Simulation summary

## BiSbTe3 (R3m)
hybrid DFT (HSE06) results
computed band gap: 0.65 eV

## YBO₂Te (Cmc2₁)
DFT (r2SCAN) results
energy above hull: 0.0 meV/atom
cohesive energy: 6.20 eV/atom
density: 4.05 g/cm³
formation energy with spin-orbit coupling: -2.546 eV/atom

## Sn(SO$_3$)$_2$ (P2$_1$/c), erbium substituting for tin, optimal growth conditions for forming the defect
r2SCAN with HSE06 band edges results
remark: further charges may be stable
formation energy with Fermi level in mid gap: 1.48 eV

## YSi₂ (001) [I4₁/amd]/Cu₂ZnSnS₄ (100) [I-4] interface
r2SCAN+rVV10 results
shortest distance across: 2.19 Å
interface dipole: -0.406 eV

## Rb₂BeSiTe₄ (Fddd)
r2SCAN+rVV10 results
quadrupole coupling size (Be): 0.078 MHz
highest NQR line (Be): 0.039 MHz
field gradient Vzz (Si): -0.43 ×10²¹ V/m²
field gradient's asymmetry (Si): 0.55
field gradient Vzz (Te): 42.6 ×10²¹ V/m²
field gradient's asymmetry (Te): 0.49

## LaNi₂BiSb (P4/nmm)
DFT (r2SCAN) results
states at Fermi level with spin-orbit coupling: 0.46 per eV per atom

## Au2AgAl (P4/mmm)
LDA (VWN) results
density of states within about 0.2 eV of the Fermi level: 0.267 states/eV per atom

## TlNb₁₂Te₁₆ (Cm)
r2SCAN+rVV10 results
volume: 25.2 Å³/atom

## CaSn(PO₄)₂ (C2/c)
DFT (r2SCAN) results
formation energy: -2.55 eV/atom

## MoO₃ (P2/c)
r2SCAN+U results
computed band gap: 2.28 eV
observed: MoO3 (Pnma): band gap 2.9 eV

## Ba₃Cr₂WO₉ (P6₃/mmc)
r2SCAN+U results
electron mass (in the ab plane): 1.2 m_e

## Y4LaAl5 (P4/mmm), on the lattice of Y4ScAl5
hybrid DFT (HSE06) results
density of states within about 0.2 eV of the Fermi level: 0.244 states/eV per atom

## skutterudite EuOs₄Sb₁₂
PBE+D3 results
lattice constant a: 9.324 Å
observed: a = 9.319 Å (X-ray diffraction)

## ZrCu2As2 (P-3m1)
DFT (r2SCAN) results
unscreened plasma energy of free electrons: 2.67 eV
least unscreened plasma energy over polarisations: 2.42 eV
lowest plasmon: 17.76 eV
sunlight absorbed by an opaque piece: 51 %
daylight through a 10 nm film: 25 %
width of hyperbolic range: 0.00 eV

## C₁₄H₆Mn₂O₆ (P-1)
DD-r2SCANH results
computed band gap: 5.70 eV

## BiMg2MnO6 (R3), (2-1-13) surface, ending in Mg over O
DFT (r2SCAN) results
work function: 5.57 eV

## ordered AgI₀.₇₅Br₀.₂₅ (I-42m)
r2SCAN+rVV10 results
mean on site force constant (Ag): 41 N/m
mean on site force constant (I): 70 N/m
mean on site force constant (Br): 62 N/m

## AgSn2Te4 (R-3m)
r2SCAN+rVV10 results
remark: metallic, and in good metals electrons carry most of the heat
bulk over shear modulus: 2.13
longitudinal sound speed: 2.95 km/s
transverse sound speed: 1.58 km/s
mean sound speed: 1.77 km/s
Debye temperature: 170 K
minimum lattice thermal conductivity: 0.36 W/(m K)

## Zr₂Au₄Cd₃ (P-3m1)
hybrid DFT (HSE06) results
computed band gap: 0.00 eV

## C15b ZrNi₅, (331) surface
DFT (r2SCAN) results
surface energy: 2.50 J/m2

## Hf6FeRu5 (Immm)
DFT (r2SCAN) results
field gradient Vzz (Fe): -1.21 ×10²¹ V/m²
field gradient's asymmetry (Fe): 0.18

## KBaPS4 (Pnma)
r2SCAN+rVV10 results
electron density of states mass: 0.82 m_e
effective density of conduction states at 300 K: 1.9e+19 per cm³
distance to the next conduction band: 0.17 eV
hole mass: 1.3 m_e
hole density of states mass: 2.8 m_e
effective density of valence states at 300 K: 1.2e+20 per cm³

## NaNbSe₂ (P6₃/mmc), n-type carriers
r2SCAN+SOC results
remark: The undoped crystal's own electrons and holes change the coefficient by 10 μV/K or more up to 10¹⁸ per cm³ at 600 K and up to 10¹⁹ at 900 K, and the second set's often at heavier doping and lower temperature too. Those values hang on the gap, and on giving electrons and holes the same relaxation time. r2SCAN usually makes a gap too narrow. HSE06 gives these bands a gap of 0.97 eV
Seebeck coefficient at 300 K (doping 1e+18 per cm³): -588 μV/K
Seebeck coefficient at 300 K (doping 1e+19 per cm³): -391 μV/K
Seebeck coefficient at 300 K (doping 1e+20 per cm³): -206 μV/K

## h-BN, boron-beryllium pair (B_N–Be_B)
DFT (r2SCAN) results
remark: B_N–Be_B(+3) may not be converged; B_N–Be_B(+1) may not be converged
transition level above valence band (+3/+1): 0.67 eV

## RhInGa (P-62m)
DFT (r2SCAN) results
volume: 16.9 Å³/atom

## PtGe₂ (Pnnm)
DFT (r2SCAN) results
width of the hyperbolic range of photon energy: 0.08 eV
chroma C*: 6
lightness L*: 72
redness a*: 0.00
yellowness b*: -6
least plasma energy over polarisations: 3.83 eV

## MoSeS (P-6m2), S vacancy
r2SCAN+rVV10 with HSE06 band edges results
unpaired electrons (charge 0): 0.00
unpaired electrons (charge -1): 1

## BaGaGe (P6₃/mmc), (0001) surface, outermost layer a half-occupied layer of Ba, subsurface Ge
DFT (r2SCAN) results
tensile surface stress averaged over directions: 0.4 N/m

## TiCo₂Pt (P4/mmm)
DFT (r2SCAN) results
states at the Fermi level per eV per atom of its element (Ti 3d): 0.30
states at the Fermi level per eV per atom of its element (Co 3d): 0.80
states at the Fermi level per eV per atom of its element (Pt 5d): 0.11

## sanbornite (BaSi₂O₅)
DFT (r2SCAN) results
mean Bader charge (Ba): 1.69 e
mean Bader charge (Si): 3.33 e
mean Bader charge (O): -1.67 e

## CaLa₂Pd₃ (P4/mmm)
DFT (r2SCAN) results
volume: 23.8 Å³/atom

## HgGaSbTe (R3m), holes
HSE06+SOC results
Seebeck coefficient at 600 K (doping 1e+18 per cm³): -25 μV/K
Seebeck coefficient at 600 K (doping 1e+19 per cm³): 173 μV/K
Seebeck coefficient at 600 K (doping 1e+20 per cm³): 119 μV/K